Calculated properties

r2SCAN+U shifted to the HSE06 gap predicts that InGaUBr6 (P-31c, #163) has a refractive index for 589 nm light polarised normal to the c axis of 2.12 and a RI at 589 nm (along c) of 2.04.

DFT (r2SCAN) gives BaP2O6 (P21/c) a barium 5p occupation number per atom of 6.0, a Ba 5p-band center vs. VBM (occupied states) of -9.65 eV, a phosphorus 3p occupation number per atom of 1.1, a P 3p-band center vs. VBM (occupied states) of -5.34 eV, an oxygen 2p occupation number per atom of 5.1 and an O 2p-band center vs. VBM (occupied states) of -2.59 eV.

hybrid DFT (HSE06) gives Be2BrCl3 (Cm, #8) a calculated Eg^dir of 7.46 eV and a calculated electronic band gap Eg with SOC included of 7.32 eV.

Boltzmann equation in the hybrid HSE06 predicts that chalcopyrite CdSnP2 (I-42d) has a proportion of lattice thermal conductivity due to interband phonon tunnelling at room temperature (Boltzmann transport, HSE06) of 0.64 %, a maximum-to-minimum directional phonon thermal conductivity ratio at room temperature from HSE06 of 1.05, a lowest principal lattice thermal conductivity κ_lat at room temperature with the HSE06 hybrid functional of 19.39 W/m·K, a mean fractional phonon linewidth ⟨Γ/ω⟩ at room temperature from HSE06 of 0.5 % and an average lattice thermal conductivity at room temperature from the Boltzmann transport equation (HSE06) of 19.73 W/m·K. Experiment gives it a thermal conductivity of 14 W/(m K) (chalcopyrite, 300 K).

PET-OMat-S (machine-learned potential) predicts that SnSi2Ge (Cm, #8) has a largest normal-mode wavenumber at the simulation cell's Brillouin-zone center of 444.5 cm-1 and a mixing energy relative to SnSi3 and SnGe3 in the Cm structure of 14.23 meV per atom.

DFT (r2SCAN) gives NiIn3Sn (C2/m, #12) a hyperbolic bandwidth of 0.00 eV and an interband ε2 averaged over 800–2500 nm of 62.

hybrid DFT (HSE06) predicts that Al on In's site next to Mg on In's site in bixbyite In2O3 (Ia-3) (remark: the host may rearrange around Al_In–Mg_In(+2)) has a total magnetic moment in charge state +2 of 3 μB.

r2SCAN+rVV10 gives the (110) surface of Ba3AlO (Pm-3m, #221) (terminated by half a plane of Ba over BaAlO) a Ba surface-atom displacement along the outward normal, referenced to the slab center of -0.38 Å.

DFT (r2SCAN) predicts that Pt6AlSn (Fm-3m, #225) has an atomic volume of 15.5 Å3/atom.

rev-vdW-DF2 gives 3R-WS2 (R3m) (-2.4% biaxial strain in the (0001) plane) an atomic volume of 17.4 Å3/atom. Experiment gives unstrained WS2 (R3m) a volume of 17.74 Å³/atom (diffraction).

r2SCAN with HSE06 band edges gives the F_O defect in Ba2CaUO6 (C2/m, #12) (4i Wyckoff site with reduced coordinates (0.27, 0, 0.19)) an ε(0/+) − Ev of 2.72 eV and a donor ionization energy (0/+) of 1.39 eV.

DFT-PBEsol gives cubic perovskite strontium ferrate(IV) a majority-spin plasma energy of 3.6 eV, a Fermi-level DOS of majority-spin electrons of 0.077 per eV per atom, a λ (majority spin) of 0.42, a λtr (majority spin) of 0.60, a plasma frequency of the minority-spin carriers of 2.6 eV and a Fermi-level DOS of minority-spin electrons of 0.15 per eV per atom.

MACE-MPA-0 (machine-learned potential) gives Ag2CuAl4 (R-3m, #166) an elastic constant C11 of 92.25 GPa, an elastic constant C12 of 88.35 GPa, an elastic constant C13 of 58.05 GPa, an elastic constant C33 of 108.8 GPa and an elastic constant C44 of 2.13 GPa.

DFT (r2SCAN) gives monoclinic CaGe2O5 (biaxial ε∥ = +2%, (001) plane) a lattice parameter a of 6.690 Å, a lattice parameter b of 8.963 Å, a cell parameter along the c axis of 6.869 Å, a theoretical density of 4.703 g cm⁻³, a mean NN distance of 1.845 Å and a smallest first-neighbour distance of calcium of 2.315 Å. As measured, unstrained CaGe2O5 (phase not stated) has a density of 4.86 g/cm³.

r2SCAN+rVV10 predicts that Rb4Np3PuS8 (R-3m) has an average QTAIM charge of Rb of 0.80 e, an average QTAIM charge of Np of 1.89 e, an average QTAIM charge of Pu of 1.81 e and an average QTAIM charge of S of -1.33 e.

DFT (r2SCAN) gives Pd2BiAs (R-3m, #166) a nearest-neighbour bond length d(Pd–As) of 2.54 Å and a nearest-neighbour bond length d(Pd–Bi) of 3.03 Å.

HSE06 with spin–orbit coupling gives holes in Hg2CdO2(SO4) (P-1) an absolute Seebeck coefficient S(T = 600 K) at doping level N = 1e+18 cm⁻³ of 676 μV/K, an absolute Seebeck coefficient S(T = 600 K) at doping level N = 1e+19 cm⁻³ of 478 μV/K, an absolute Seebeck coefficient S(T = 600 K) at doping level N = 1e+20 cm⁻³ of 282 μV/K and an absolute Seebeck coefficient S(T = 600 K) at doping level N = 1e+21 cm⁻³ of 98 μV/K.

DFT (r2SCAN) gives Cu2ZnSnS2Se2 (P1) an E_f of -0.53 eV per atom.

DFT (r2SCAN) gives MgTi4SnC2 (P-6m2, #187) a bulk modulus of 121 GPa.

DFT (r2SCAN) predicts that AuAs3 (Pmm2, #25) has a bare Drude plasma energy of 7.46 eV, a minimum unscreened plasma energy over polarizations of 6.34 eV, a lowest plasmon energy ħω_pl of 18.17 eV, a plasmonic quality factor −ε1/ε2 at 633 nm of 0.28, a solar absorptance αs (opaque) of 27 % and a luminous transmittance T_lum for a 10 nm thin film of 16 %.

DFT (r2SCAN) gives ScAuSb2 (Cm, #8) an ε2 at 3 eV excluding the intraband (Drude) term of 14 and an ε2 at 5 eV excluding the intraband (Drude) term of 7.2.

DFT (r2SCAN) predicts that Ca2Rh5Ga2Sb (P4/mbm, #127) has a reflectance at a wavelength of 450 nm of 42 %, a reflectance at a wavelength of 550 nm of 53 %, a reflectance at a wavelength of 633 nm of 59 % and a reflectance at a wavelength of 650 nm of 60 %.

r2SCAN with HSE06 band edges gives the F_Se defect in MgZn2Se3 (Cc, #9) (Wyckoff 4a (0.37, 0.41, 0.12), at the chemical potential limit that most favors the defect) a defect formation energy of the +1 charge state for EF at the valence band edge of -0.24 eV, a defect formation energy of the 0 charge state for EF at the valence band edge of 2.42 eV and a defect formation energy of the -1 charge state for EF at the valence band edge of 4.13 eV.

r2SCAN+rVV10 predicts that Ba3AlP3 (Cmce, #64) has a vibrational free energy F_vib at T = 50 K of 30 meV per atom, a vibrational free energy F_vib at T = 100 K of 25 meV per atom, a vibrational free energy F_vib at T = 200 K of 3 meV per atom, a vibrational free energy F_vib at T = 298 K of -30 meV per atom, a vibrational free energy F_vib at T = 600 K of -174 meV per atom and a vibrational free energy F_vib at T = 1000 K of -423 meV per atom.

r2SCAN+U+rVV10 gives TlAgMnBr4 (P21/m, #11) a Mn 3d-band center vs. VBM (occupied states) of -3.33 eV, a bromine 4p occupation number per atom of 5.5 and a Br 4p-band center vs. VBM (occupied states) of -2.12 eV.

DFT (r2SCAN) predicts that La3Zn11 (Immm, #71) has a worst-axis resistivity scaling figure of merit ρ0 × λ of 38.2 ×10⁻¹⁶ Ω m².

hybrid DFT (HSE06) predicts that CdSc3N (Pm-3m, #221) (constrained to the MgSc3N lattice) (remark: without LO-TO splitting) has a highest optical phonon frequency at Γ of 405 cm-1.

DFT (r2SCAN) gives Ba2LuOsO6 (Fm-3m, #225) a magnetic moment of 0.00 Bohr magnetons per atom.

r2SCAN+U+rVV10 gives InCrSbF6 (P1) an elastic stiffness C11 of 23.2 GPa, an elastic stiffness C12 of 15.2 GPa, an elastic stiffness C13 of 14.8 GPa, an elastic stiffness C22 of 51.6 GPa, an elastic stiffness C23 of 25.6 GPa and an elastic stiffness C33 of 43.5 GPa.

r2SCAN+rVV10 gives the neutral Va_Se defect in BiInSe (Pnma, #62) (selenium chemical potential at its upper limit) a defect formation energy of 2.54 eV.

DFT (r2SCAN) predicts that FeCu2 (I4/mmm, #139) has an ε2 at 0.5 eV excluding the intraband (Drude) term of 66, an ε2 at 0.75 eV excluding the intraband (Drude) term of 30, an ε2 at 1 eV excluding the intraband (Drude) term of 17, an ε2 at 1.25 eV excluding the intraband (Drude) term of 9.8, an ε2 at 1.5 eV excluding the intraband (Drude) term of 7.8 and an ε2 at 2 eV excluding the intraband (Drude) term of 10.

r2SCAN+rVV10 gives Hf4Pt3Au (Pm) an E_f of -1.04 eV per atom.